PET-MAD-S 1.6 (machine-learned potential) predicts that As2 In3 Sb1 (Pmn21, #31) has a V/N of 30 Å³/atom.
DFT-r2SCAN gives rocksalt PbS ((111) biaxial strain, ε = +1%) a V/N of 27 Å³/atom. In experiments on unstrained PbS (Fm-3m), the volume is 25.98 Å³/atom (200 K, diffraction).
PET-OMat-S (machine-learned potential) predicts that MoIr3Si5 (P3m1) has a V/N of 16 Å³/atom.
DFT (LDA) gives TiPdNiAl (F-43m) a V/N of 13 Å³/atom.
PET-MAD-S 1.6 (machine-learned potential) predicts that Nb1 P1 V2 (Cmcm, #63) has a V/N of 14 Å³/atom.
DFT-PBEsol predicts that Co5 Ga6 (Immm, #71) (uniaxially strained by -2% along [100]) has a V/N of 12 Å³/atom.
DFT-r2SCAN predicts that F6 Li2 Ti1 (P-31m, #162) has a V/N of 10 Å³/atom. Experimentally, F6 Li2 Ti1 (P42/mnm) has a volume of 10.64 Å³/atom (diffraction).
SOGGA predicts that Al4 Rh1 Sc1 Sn1 (P4/mmm, #123) has a V/N of 18 Å³/atom.
r2SCAN+rVV10 gives ordered Mg0.5Hg0.5Te (C2/c, #15) a V/N of 32 Å³/atom.
r2SCAN+rVV10 gives GeS (Pmma) a V/N of 26 Å³/atom. When GeS (Pnma) is measured, the volume is 20.54 Å³/atom (diffraction).
r2SCAN+U gives Cu2 Mn3 O24 P6 Sn1 (P1, #1) a V/N of 12 Å³/atom.
DFT-r2SCAN predicts that Mo3 Nb2 Ti1 (Cmm2, #35) has a V/N of 17 Å³/atom.
DFT-r2SCAN gives Ga2 Mo3 Ti3 (R32, #155) a V/N of 15 Å³/atom.
DFT (LDA) gives S3 Sn1 Te1 Ti1 (P3m1, #156) a V/N of 21 Å³/atom.
r2SCAN+D3(BJ) predicts that Mo3 S6 Se2 W1 (Imm2, #44) has a V/N of 19 Å³/atom.
DFT-r2SCAN gives Cd2 Mg5 O7 (R3m, #160) a V/N of 13 Å³/atom.